DFT results

## TlCaBrCl2 in Cmcm
HSE06 results
calculated minimum direct band gap: 4.75 eV
calculated electronic band gap E_g with SOC included: 4.41 eV
calculated SOC-corrected minimum direct gap: 4.50 eV

## copper oxyselenite in No. 14
HSE06 results
calculated minimum direct band gap: 3.56 eV
observed: Cu2O(SeO3) (P213): optical gap 2.5 eV (roughly, the onset of charge-transfer excitations, at 15 K, by spectroscopic ellipsometry, on a single crystal)

## LiTl₃U₃S₈ in No. 166
HSE06 results
calculated minimum direct band gap: 2.29 eV

## Fr₂CoS₂ in No. 72
HSE06 results
calculated minimum direct band gap: 3.12 eV
calculated electronic band gap E_g with SOC included: 3.11 eV

## Cs₂MgSnTe₄ in No. 121
HSE06 results
calculated minimum direct band gap: 2.20 eV

## Th₂N₂Te in No. 139
r2SCAN results
calculated minimum direct band gap: 2.04 eV

## BaSnCl₂F₂ in No. 99
HSE06 results
calculated minimum direct band gap: 4.61 eV
calculated electronic band gap E_g with SOC included: 3.94 eV
D_calc: 4.65 g/cm³
energy relative to the most stable decomposition products: 54 meV atom⁻¹

## CuPtS₄ in No. 15
HSE06 results
calculated minimum direct band gap: 0.96 eV

## KCO3 in P21212
HSE06 results
calculated minimum direct band gap: 6.85 eV

## RbNiScCl₆ in No. 149
HSE06 results
calculated minimum direct band gap: 4.92 eV

## Mn2SiSe4 in Pnma
HSE06 results
calculated minimum direct band gap: 1.92 eV

## Ga₄GeSb₂Te in No. 121
HSE06+D3 results
calculated minimum direct band gap: 1.07 eV
calculated electronic band gap E_g with SOC included: 0.74 eV
D_calc: 5.63 g/cm³
energy relative to the most stable decomposition products: 7 meV atom⁻¹

## AgRu(SO₄)₂ in No. 12
HSE06 results
calculated minimum direct band gap: 2.39 eV

## Rb₂TlInCl₄ in No. 10
HSE06 results
calculated minimum direct band gap: 3.85 eV
calculated electronic band gap E_g with SOC included: 3.63 eV
calculated SOC-corrected minimum direct gap: 3.75 eV

## SrNb₆O₁₆ in No. 38
HSE06 results
calculated minimum direct band gap: 3.79 eV
calculated electronic band gap E_g with SOC included: 3.13 eV

## NaLi2Bi3S6 in C2/m
HSE06 results
calculated minimum direct band gap: 2.10 eV
calculated electronic band gap E_g with SOC included: 1.39 eV
calculated SOC-corrected minimum direct gap: 1.41 eV

## NaClO3 in P213
HSEsol results
calculated minimum direct band gap: 7.64 eV

## BaFe₂(PO₄)₂ in No. 1
HSE06 results
calculated minimum direct band gap: 3.65 eV
observed: BaFe2(PO4)2 (R-3): optical gap 1.5 eV (optical spectroscopy)

## C₁₂H₁₁BrN₂O₂ in No. 2
r²SCAN+rVV10 results
calculated minimum direct band gap: 2.70 eV

## Sr₃Mn₂Sb₂Te₂ in No. 166
HSE06 results
calculated minimum direct band gap: 2.09 eV
calculated electronic band gap E_g with SOC included: 0.95 eV

## C14H14Br2NbO4 in C2/c
HSE06 results
calculated minimum direct band gap: 2.12 eV

## CsPu2Br5 in Immm
HSE06 results
calculated minimum direct band gap: 1.20 eV

## K₅CrO₄F₂ in No. 38
HSE06 results
calculated minimum direct band gap: 2.60 eV

## GaAl₂MoTe₆ in No. 5
r²SCAN+rVV10 results
calculated minimum direct band gap: 0.25 eV

## NaSrScF6 in P-31c
HSE06 results
calculated minimum direct band gap: 9.40 eV
calculated electronic band gap E_g with SOC included: 9.36 eV

## Fr₅HF₄ in No. 87
HSE06 results
calculated minimum direct band gap: 4.42 eV
calculated electronic band gap E_g with SOC included: 3.82 eV
calculated SOC-corrected minimum direct gap: 4.37 eV

## IrPS in No. 198
HSE06 results
calculated minimum direct band gap: 3.18 eV
calculated electronic band gap E_g with SOC included: 2.65 eV
calculated SOC-corrected minimum direct gap: 3.10 eV

## Cs2ZnSnCl6 in Fm-3m
HSE06 results
calculated minimum direct band gap: 3.49 eV
calculated electronic band gap E_g with SOC included: 2.65 eV
calculated SOC-corrected minimum direct gap: 3.47 eV

## Cu₂BeSiS₄ in No. 121
r2SCAN results
calculated minimum direct band gap: 2.00 eV

## BiFePaO₅ in No. 15
r²SCAN+U results
calculated minimum direct band gap: 1.83 eV
calculated electronic band gap E_g with SOC included: 1.39 eV

## Na2BaThF8 in C2
HSE06 results
calculated minimum direct band gap: 9.01 eV
calculated electronic band gap E_g with SOC included: 8.75 eV
calculated SOC-corrected minimum direct gap: 8.83 eV

## Sr₃W₂O₉ in No. 15
r²SCANh results
calculated minimum direct band gap: 4.17 eV
calculated electronic band gap E_g with SOC included: 4.10 eV
D_calc: 7.15 g/cm³
energy relative to the most stable decomposition products: 17 meV atom⁻¹